## I-42d ZnSnSb2(110) on Pnma BiCuS2(100)
r²SCAN+rVV10 with HSE06 band edges results
valence-band edge of ZnSnSb2 above that of BiCuS2: 0.92 eV

## Mg3La (Fm-3m)
r2SCAN meta-GGA results
softest optical mode frequency at q = 0 (negative if unstable): 169.9 cm^-1

## MgTa2(P2O7)3 (P2_1/c)
r²SCAN shifted to the HSE06 gap results
n (E ∥ a, λ = 589 nm): 1.69
refractive index along the b axis at 589 nm: 1.70
n(589 nm, E ⊥ ab): 1.73

## CaIr2Zn2B (P4/mmm)
r2SCAN meta-GGA results
theoretical electronic band gap E_g with SOC included: 0.00 eV

## InAl3Sb2P2 (P3m1), +1.5% axial strain in the [1-100] direction
PET-MAD-S 1.6 (machine-learned potential) results
softest optical mode frequency at q = 0 (negative if unstable): 42.25 cm^-1

## LiReO2F4 (P-42_1m)
r²SCAN+rVV10 results
absolute value of the nuclear quadrupole coupling constant of rhenium: 1069 MHz
highest nuclear quadrupole resonance frequency of rhenium: 293 MHz
electric field gradient (EFG) V_zz at oxygen nuclei: 8.03 ×10²¹ V/m²
asymmetry parameter η of the O EFG tensor: 0.23
absolute value of the nuclear quadrupole coupling constant of oxygen: 4.97 MHz
highest nuclear quadrupole resonance frequency of oxygen: 1.48 MHz

## Sc2WNi9 (P4/mmm)
r2SCAN meta-GGA results
imaginary part of the interband dielectric function at 3 eV: 23
imaginary part of the interband dielectric function at 5 eV: 7.9

## CsTeCl6 (R-3m)
r²SCAN+rVV10 results
minimum tellurium–chlorine bond distance d_min: 2.45 Å
minimum cesium–chlorine bond distance d_min: 3.84 Å

## CaPdGa6 (P4/mmm)
r2SCAN meta-GGA results
electric field gradient (EFG) V_zz at calcium nuclei: 1.17 ×10²¹ V/m²
asymmetry parameter η of the Ca EFG tensor: 0.00
absolute value of the nuclear quadrupole coupling constant of calcium: 1.15 MHz
highest nuclear quadrupole resonance frequency of calcium: 0.246 MHz
electric field gradient (EFG) V_zz at palladium nuclei: 1.72 ×10²¹ V/m²
asymmetry parameter η of the Pd EFG tensor: 0.00

## HfGe2O6 (C2/c), interstitial Ag
r²SCAN, against HSE06's band edges results
donor CTL below the CB minimum: 1.49 eV
defect acceptor level above the valence band edge: 4.47 eV
ionisation energy of the defect's deepest level with respect to the closer band edge: 1.49 eV

## NaSn2(PO4)3 (R-3)
r2SCAN meta-GGA results
Pugh ratio (K/G): 1.32
longitudinal speed of sound: 5.73 km s⁻¹
v_t: 3.52 km s⁻¹
Debye velocity: 3.88 km s⁻¹
Debye temp.: 488 K
minimum lattice thermal conductivity κ_min: 1.3 W/m-K

## BaZn2As2 (P-3m1)
PET-OMAD-S (machine-learned potential) results
average volume per atom: 23.5 A^3/atom
observed: BaZn2As2 (Pnma): volume = 23.19 Å³/atom (diffraction)

## HfTa2AlC3 (R3m)
DFT (PBEsol) results
average volume per atom: 12.3 A^3/atom

## BeCN2 (Cc)
rev-vdW-DF2 results
mass per unit volume: 2.23 g/cc
ΔE vs. competing phases: 25 meV atom⁻¹

## In4Al2PAs5 (P3m1)
r²SCAN+rVV10 results
electron effective mass m*: 0.07 m_0

## RhPtAuIn (Pmmm)
r2SCAN meta-GGA results
electric field gradient (EFG) V_zz at rhodium nuclei: -3.68 ×10²¹ V/m²
electric field gradient (EFG) V_zz at indium nuclei: -3.72 ×10²¹ V/m²
asymmetry parameter η of the In EFG tensor: 0.82
absolute value of the nuclear quadrupole coupling constant of indium: 69.5 MHz
highest nuclear quadrupole resonance frequency of indium: 10.9 MHz